Calculated properties

Within PBE, 3C-carborundum is found to have a net moment of 0.00 μB per atom.
ZrMoBe4 (F-43m) was studied in r2SCAN, where its largest atomic moment equals 0.71 μB, its magnetisation equals 0.22 T, its size of the spin polarisation at Fermi level equals 42 % and its lead of parallel spins over the best other order equals 31 meV per magnetic atom.
LiRh₂Sb (Fm3̄m, cubic) was studied in PBEsol, where its mean linear thermal expansion at 300 K in the full quasi-harmonic approximation by PBEsol equals 10.9 10⁻⁶/K and its share of the other modes' expansion at 300 K that stiffening modes cancel, by PBEsol equals 0.0 %.
NiAs-type IrSn (P6₃/mmc, hexagonal) (+1.6% biaxial strain in the (0001) plane) was studied in r2SCAN, where its volume equals 19.8 Å³ per atom. When unstrained IrSn (P63/mmc) is measured, the volume is 19.05 Å³/atom (diffraction).
Within r2SCAN+U+rVV10, MnNiO₄Y (P2₁, monoclinic) is found to have a density of 5.94 g/cm³ and an energy above competing phases of 55 meV/atom.
Within r2SCAN+U, BeCrF₅Na (C2/c, monoclinic) is found to have a density of 3.08 g/cm³ and an energy above competing phases of 19 meV/atom.
PtRb₂Te (Cmcm, orthorhombic) was studied in r2SCAN+rVV10, where its net moment equals 0.00 μB per atom.
Cu3TaTe4 (P-43m) was studied in r2SCAN+rVV10, where its net moment equals 0.00 μB per atom.